Computed values

Ni8Sn2Ge in Immm
functional: r2SCAN meta-GGA
permittivity at 633 nm (ε1): -7.0
permittivity at 633 nm (ε2): 15

TaFe4Al in F-43m
functional: r2SCAN meta-GGA
interband ε2 (0.5 eV): 63
interband ε2 (0.75 eV): 56
interband ε2 (1 eV): 42
interband ε2 (1.25 eV): 36
interband ε2 (1.5 eV): 34
interband ε2 (2 eV): 22

ZnTa2O6 in Pbcn, 600 K
functional: r2SCAN meta-GGA
cubic forces at classical thermal displacements percent of harmonic: 20
four phonon percent of heat carrying phonons scattering: 16
tunnelling percent of conductivity: 43

CaF2 in Pnma, magnesium on the calcium site, under the most favorable growth conditions for the defect
functional: r2SCAN with HSE06 band edges
remark: further charges may be stable
formation energy with Fermi level at valence band top (charge +1): -1.48 eV
formation energy with Fermi level at valence band top (charge -1): 9.98 eV
formation energy with Fermi level at valence band top (charge -2): 19.25 eV

TaNiCuAl in F-43m
functional: r2SCAN meta-GGA
reflectance (450 nm): 44 %
reflectance (550 nm): 46 %
reflectance (633 nm): 43 %
reflectance (650 nm): 44 %

anti-K2NiF4-type Ca4Bi2O, oxygen interstitial, under the most favorable growth conditions for the defect
functional: r2SCAN+rVV10 with HSE06 band edges
remark: further charges may be stable
formation energy with Fermi level at valence band top (charge 0): 2.11 eV
formation energy with Fermi level at valence band top (charge -2): 3.10 eV

Sc4RhPt5 in C2/m
functional: r2SCAN meta-GGA
shear modulus: 51.5 GPa
Young's modulus: 140 GPa
Poisson ratio: 0.36
density: 12.5 g/cm³
hydrostatic bulk modulus: 166 GPa
universal anisotropy index: 0.65

Ti3NbC4 in Pm-3m, spin-orbit: if heavy
functional: r2SCAN meta-GGA
phonon-limited resistivity at 300 K along the best direction in r2SCAN, with any correction for spin-orbit coupling: 15.95 μΩ cm
ratio of the highest to the lowest resistivity by direction in r2SCAN, with any correction for spin-orbit coupling: 1.00
phonon-limited resistivity at 77 K by Ziman's formula in r2SCAN, with any correction for spin-orbit coupling: 0.87 μΩ cm
rise of the phonon-limited resistivity with temperature at 300 K in r2SCAN, with any correction for spin-orbit coupling: 0.502 % per K
Drude lifetime of the electrons at 300 K: 11.9 fs
plasma energy in r2SCAN: 5.08 eV

Dy7Ir2Te2 in Imm2
functional: r2SCAN meta-GGA
wavelength (dip in reflectance): 480 nm
reflectance (dip in reflectance): 35 %

CePuAl4 in F-43m
functional: r2SCAN meta-GGA
magnetisation: 0.66 T
spin polarisation at Fermi level: 29 %

PtAu2Sn2Sb2 in C2/m, Sb-121 Mossbauer data
functional: r2SCAN meta-GGA
isomer shift against InSb (Sb): -1.17 mm/s
quadrupole coupling (Sb): -3.46 mm/s
field gradient Vzz (Sb): 7.90 ×10²¹ V/m²
field gradient's asymmetry (Sb): 0.20

InSe2O5F in C2221
functional: r2SCAN+SOC
valence spin splitting: 0.00 meV
conduction spin splitting: 0.00 meV
conduction spin splitting coefficient α: 0.08 eV Å

Ti5MoPt2 in I4/mmm
functional: r2SCAN meta-GGA
elastic constant (C11): 259 GPa
elastic constant (C12): 123 GPa
elastic constant (C13): 125 GPa
elastic constant (C33): 281 GPa
elastic constant (C44): 63.4 GPa
elastic constant (C66): 40.8 GPa

TaCrGe in P-62m
functional: HSE06 hybrid DFT
density of states within about 0.2 eV of the Fermi level: 0.421 states/eV per atom

MgZrZn3 in Cmcm
functional: r2SCAN meta-GGA
states at the Fermi level per eV per atom of its element (Zr 4d): 1.26
states at the Fermi level per eV per atom of its element (Zn 3d): 0.012

YBiO3 in R3c
functional: HSE06 hybrid DFT
net moment: 0.00 μB per atom

AlCl3 in R-3
functional: r2SCAN+rVV10 shifted to the HSE06 gap
onset of direct absorption at 1 per μm: 7.06 eV
computed onset above band gap: 0.22 eV
onset of direct absorption at 10 per μm: 7.25 eV
direct absorption at 589 nm: 0.00 per μm
efficiency of an ideal solar cell 0.5 μm thick by direct absorption: 0.0 %

IrO2 (101) on a SrAgP (10-12) substrate
functional: r2SCAN+rVV10
remark: this method failed a lab check: work of separation
work of separation: 1.93 J/m²

Th3Ni2B2C3 in I4/mmm
functional: r2SCAN meta-GGA
states at Fermi level with spin-orbit coupling: 0.39 per eV per atom

AgCuS in Cmcm
functional: HSE06 hybrid DFT
computed least direct gap: 1.11 eV
expt.: AgCuS (room-temperature orthorhombic (beta), Cmc21): band gap = 1.25 eV (powder, 300 K, diffuse reflectance)

L12 TiPd3 in Pm-3m
functional: DFT (PBEsol)
lowest optical phonon at the zone centre (negative if imaginary): 143.4 cm⁻¹

NaLaMgTeO6 in P21/m
functional: r2SCAN meta-GGA
field gradient Vzz (Te): -2.65 ×10²¹ V/m²
field gradient's asymmetry (Te): 0.11

Sc2O2S in P63/mmc, interstitial O, in the growth that favours it most
functional: r2SCAN with HSE06 band edges
remark: further charges may be stable
formation energy with Fermi level at valence band top (charge 0): 2.38 eV
formation energy with Fermi level at valence band top (charge -2): 5.02 eV

Hg2Cd2S3Se in P4/mmm, lattice parameters set to Pb2Cd2S3Se values
functional: HSE06 hybrid DFT
density of states within about 0.2 eV of the Fermi level: 0.153 states/eV per atom